First-principles data

| Formula | Space group | Case | Theory | Remark | Result | measured |
|---|---|---|---|---|---|---|
| CdHfZn | I4mm | - | r2SCAN+rVV10 | - | volume 18.3 A^3/atom | - |
| CuAlTeS | I212121 | temperature: 300 | r2SCAN | - | r2SCAN Boltzmann-transport lattice thermal conductivity κ_l along the best-conducting direction at 300 K 4.10 W/(m K); κ_L (avg., isotopically pure, 300 K, r2SCAN-BTE) 4.01 W/(m K); r2SCAN BTE 4ph share of heat-carrying phonon scattering at T = 300 K 14.9 %; MFP below which phonons contribute 50% of κ_lat at 300 K (r²SCAN, BTE) 104.3 nm; lattice contribution to the thermal conductivity along a at 300 K (Boltzmann transport, r2SCAN functional) 3.93 W/(m K); lattice thermal conductivity along the b axis at 300 K (BTE, r2SCAN) 3.87 W/(m K) | - |
| MgZr12Al3 | P4/mmm | - | r2SCAN | - | color coordinate L* 80; CIELAB a* (+ red, − green) -2; CIE b* 2; C* (CIELAB color) 3 | - |
| RhAg2Zn3 | Cmmm | - | r2SCAN | - | interband ε_2 at 0.5 eV 82; interband ε_2 at 0.75 eV 39; interband ε_2 at 1 eV 27; interband ε_2 at 1.25 eV 20; interband ε_2 at 1.5 eV 15; interband ε_2 at 2 eV 10 | - |
| LaPt2In2 | P2_1/m | - | r2SCAN | - | volume 21.6 A^3/atom | - |
| Li6PbI8 | Fm-3m | - | r2SCAN+rVV10 | - | energy above the hull (EAH) 15 meV per atom; atomisation energy per atom 2.85 eV/atom; mass per unit volume 4.70 g/cm3; formation energy with SOC -1.194 eV/atom | - |
| Cs2GdYO4 | P-3m1 | - | r2SCAN | - | magnetic moment per atom 0.00 μB/atom | - |
| AlB2-type yttrium diboride | - | - | r2SCAN, Reuss's bound at 300 K | - | Reuss bulk modulus K_R at 300 K (r2SCAN) 161.2 GPa | - |
| VMnFeGa | F-43m | - | r2SCAN | - | magnetic moment per atom 1.09 μB/atom | VMnFeGa (alloy, disordered L2_1-type Heusler, Fe/Mn mixed 50:50, Fm-3m): saturation moment per atom = 0.23 μB (5 K, isothermal magnetization) |
| RaCe2Mn2O7 | I4/mmm | - | r2SCAN+U | - | ε′(633 nm) 1.7; optical dielectric constant (imaginary part, 633 nm) 2.0 | - |
| Zn2VO(PO4)2 | I4cm | (100) face, terminated by a half-occupied layer of VO, with O beneath | r2SCAN+U | - | local magnetic moment of the topmost V atoms 0.72 Bohr magnetons | - |
| Li2BaAsP | I4mm | - | PBEsol | - | lowest q = 0 optical phonon frequency ν_opt (minus sign if imaginary) 87.26 cm^-1; average lattice thermal conductivity at 300 K 4.529 W/(m K); lattice contribution to the thermal conductivity normal to the c axis at 300 K 4.936 W/(m K); c-axis κ_lat at 300 K 3.715 W/(m K); average κ_L at 300 K (isotopically pure) 4.621 W/(m K) | - |
| Mn3Co5Pt2 | P3m1 | - | PBEsol+DMFT | - | largest lasting magnetic moment of any d shell in the paramagnetic regime 1.790 Bohr magnetons; largest equal-time local magnetic moment of any d shell 2.681 Bohr magnetons; QP mass enhancement 2.305 | - |
| Y3MgIn2 | Cmmm | - | r2SCAN | - | unscreened plasma frequency 3.03 eV; RMS Fermi velocity 4.01 ×10⁵ m/s; ρλ 23.2 ×10⁻¹⁶ Ω m²; minimum plasma frequency 2.21 eV; largest principal plasma frequency 3.45 eV; ρλ product along the best axis 17.8 ×10⁻¹⁶ Ω m² | - |
| Ba8SrAu6 | R-3 | - | r2SCAN+rVV10 | - | minimum Ba–Au interatomic distance 3.21 angstrom; minimum Sr–Au interatomic distance 3.25 angstrom | - |
| ordered FrBr0.8I0.2 | Immm | - | PET-MAD-S 1.6+D3(BJ) (machine-learned potential) | doubtful: it relaxed to a cell whose proportions differ from the given one's by over 8%; without LO-TO splitting | highest-frequency Γ mode without LO–TO splitting 79 cm^-1 | - |
| Ba3Mn2WO9 | P-3m1 | - | r2SCAN+U | - | magnetic moment per atom 0.53 μB/atom | - |
| CsK2TaTe4 | Pnma | - | HSE06 | - | calculated min. direct gap 2.10 eV | - |
| magnesium tetraborate (MgB4O7) | Pmn2_1 | (110) face | r2SCAN+rVV10 | - | surface energy γ 0.53 J/m^2 | - |
| Rh2CuSi | P4/mmm | neutral Rh-on-Cu antisite defect (RhCu), pure-element reservoirs, 32-atom supercell | vdW-DF-C09 | doubtful: it includes the strain energy of another functional's geometry | formation energy E_f 1.21 eV | - |
| GdLu7O12 | I212121 | at 600 K | r2SCAN | - | κ_lat (a axis) 5.9 W/(m K); b-axis lattice thermal conductivity 5.7 W/(m K); lattice thermal conductivity along [001] 5.7 W/(m K) | - |
| ZrSe2S | P21/m | carriers: both | HSE06 with spin-orbit coupling where it matters, over all directions | - | CBM effective mass 0.24 m_0 | - |
| CuAlOSe | P4/nmm | - | r2SCAN | - | quadrupole asymmetry parameter for oxygen 0.00; magnitude of C_Q(O) 0.598 MHz; highest nuclear quadrupole resonance frequency of oxygen 0.179 MHz; electric field gradient (EFG) V_zz at selenium nuclei 12.8 ×10²¹ V/m²; quadrupole asymmetry parameter for selenium 0.00 | - |
| C40 tantalum disilicide | - | vacancy-mediated Si self-diffusion, path: the easiest | r2SCAN on a learned potential's paths | - | E_mig 0.50 eV | - |